Simulation summary

Within r2SCAN+rVV10, Sb17S27 [P1] is found to have a D(E_F) of 0.16 per eV per atom.

layered VLiO₂ [R3̄m] was studied in PBE+D3, where its ΔE_f equals -2.31 eV/atom.

A substitutional P impurity at the Se site (P_Se) (site 3 of 5) in trigonal ordered HfSe₁.₂₅Te₀.₇₅ [P3m1] (substituted fraction x = 1/15) was studied in HSE06+D3(BJ) (remark: doubtful: the average over energy may be far from the value at the Fermi level itself, and can even change the other way), where its average DOS within approximately ±0.4 eV of the Fermi level equals 0.085 states/eV per atom.

Within r²SCAN, orthorhombic Y₃GaO₆ (yttrium gallium oxide) [Cmc2₁] (remark: signs depend on the cell's orientation) is found to have a second-harmonic generation coefficient d33 of -1.66 pm/V, a second-harmonic generation coefficient d31 of 1.03 pm/V and a second-harmonic generation coefficient d32 of 0.84 pm/V.

Within r2SCAN+rVV10, the (10-11) surface of BaCaBiBr [R-3m] (13.5 Å film) is found to have a calculated smallest direct gap of 2.032 eV.

Within r²SCAN, Ag5Au6Ga [Cmmm] is found to have a shortest Au–Ga bond length of 2.85 Å, a shortest Ag–Au bond length of 2.86 Å and a minimum Ag–Ag interatomic distance of 2.89 Å.

Within PBEsol, VCr3S6 [R-3] (remark: not the ground state) is found to have a bulk modulus B of 79 GPa.

Within r2SCAN0, trigonal Sr₅Nb₄O₁₅ (strontium niobium oxide) [P3̄c1] is found to have a static dielectric constant of 56.6. Measurements on Sr5Nb4O15 (P-3c1) find a static permittivity of 40 (polycrystal, 93% dense, microwave resonator).

rhombohedral SrWF₆ (strontium tungsten fluoride) [R3̄] was studied in r2SCAN+U, where its magnetic Curie temperature equals 0.31 K, its magnetic transition temperature (MFA) equals 0.41 K, its paramagnetic Curie temperature θ_p equals 0.41 K, its bandwidth of the spin-wave dispersion equals 0.17 meV, its magnon stiffness equals 0.48 meV Å² and its exchange stiffness coefficient equals 0.00 pJ/m.

orthorhombic PtRh₂Te₂ (platinum rhodium telluride) [Ibam] was studied in r²SCAN, where its ρ × λ (worst axis) equals 33.8 ×10⁻¹⁶ Ω m².

BeCdZnSe3 [Imm2] (-3.6% uniaxial strain along [010]) was studied in LDA, where its volume per atom equals 21.2 A^3/atom.

orthorhombic Y₂RhSe (yttrium rhodium selenide) [Cmcm] was studied in r²SCAN, where its ħω_p equals 3.61 eV, its root mean square (RMS) electron velocity on the Fermi surface equals 4.31 ×10⁵ m/s, its bulk resistivity × electron mean free path equals 17.8 ×10⁻¹⁶ Ω m², its minimum unscreened plasma frequency equals 1.70 eV, its maximum plasma energy ħω_p equals 4.35 eV and its resistivity × MFP along the best axis equals 12.7 ×10⁻¹⁶ Ω m².

Within r²SCAN, tetragonal UPt₂Ge₂ (uranium platinum germanide) [P4/nmm] is found to have a ΔE_f of -0.75 eV/atom.

Within r²SCAN, ZrCuSiP [P4/nmm] is found to have an occupation n_4d per Zr atom of 3.2, an occupied Zr 4d band centre relative to E_F of -3.22 eV, an occupation n_3d per Cu atom of 9.7, an occupied Cu 3d band centre relative to E_F of -4.04 eV, an occupation n_3p per Si atom of 2.8 and an occupied Si 3p band centre relative to E_F of -3.90 eV.

Within r²SCAN, monoclinic CoLa₂GeN [P2₁/m] is found to have an avg. Bader vol. (La) of 22.5 Å3, an avg. Bader vol. (Co) of 16.0 Å3, an avg. Bader vol. (Ge) of 28.7 Å3 and an avg. Bader vol. (N) of 15.1 Å3.

The (-112) surface of Sc2HfO5 [P-1] (against: GaAs) was studied in r²SCAN, where its surface IE (semilocal DFT) equals 6.80 eV and its surface EA (semi-local DFT) equals 2.33 eV.

LuSiO [R-3m] was studied in HSE06, where its ΔE_f equals -2.23 eV/atom.

Within HSE06, monoclinic Sr₂UCu₂S₅ (strontium uranium copper sulfide) [C2/m] is found to have a calculated band gap E_g of 1.51 eV.

Within r2SCAN with HSE06 band edges, a substitutional N impurity at the O site (N_O) in orthorhombic Y₃O₄Br [Cmcm] (8f site at (0, 0.27, 0.09), most favorable growth conditions for the defect) is found to have a defect formation energy with E_F halfway between the VBM and CBM of 1.60 eV.

Within r2SCAN+rVV10, rhombohedral Ta₃VMoSe₁₀ (tantalum vanadium molybdenum selenide) [R3m] is found to have a modulus of the Ta atomic spin moment with SO coupling of 0.07 μB, a modulus of the V atomic spin moment with SO coupling of 1.10 μB and a net spin magnetic moment including spin–orbit interaction of 1.43 μB per formula unit.

Within HSE06, a substitutional Ga impurity at the In site (Ga_In) in cubic Zr-Rh-Ni-In compound ZrRhNiIn [F4̄3m] (substituted fraction x = 1/8) (remark: doubtful: it includes the strain energy of another functional's geometry) is found to have a substitution energy of -0.37 eV.

Within PBEsol, monoclinic Ba₂BiNbO₆ (barium bismuth niobium oxide) [C2/m] (uniaxially strained by -0.8% along [001]) is found to have a lowest optical phonon frequency at Γ (imaginary shown as negative) of 56.90 cm^-1, a relative permittivity ε_r (electronic contribution, averaged over directions) of 6.054 and a long-wavelength index of refraction (isotropic average) of 2.460.

Within r²SCAN, trigonal Al₂K₂Sb₂O₇ [P3̄m1] is found to have a separation between the self-trapped electron level and the bottom of the conduction band of 1.25 eV and an energy gain on self-trapping of an excess electron of 0.28 eV.

tetragonal Ba₃Zr₂O₇ (barium zirconium oxide) [I4/mmm] was studied in r2SCAN (on a learned potential's structures, which DFT didn't relax again where its forces were small, with any size correction from that potential's own relaxations), where its interstitial H migration barrier along the lowest-energy path equals 0.571 eV.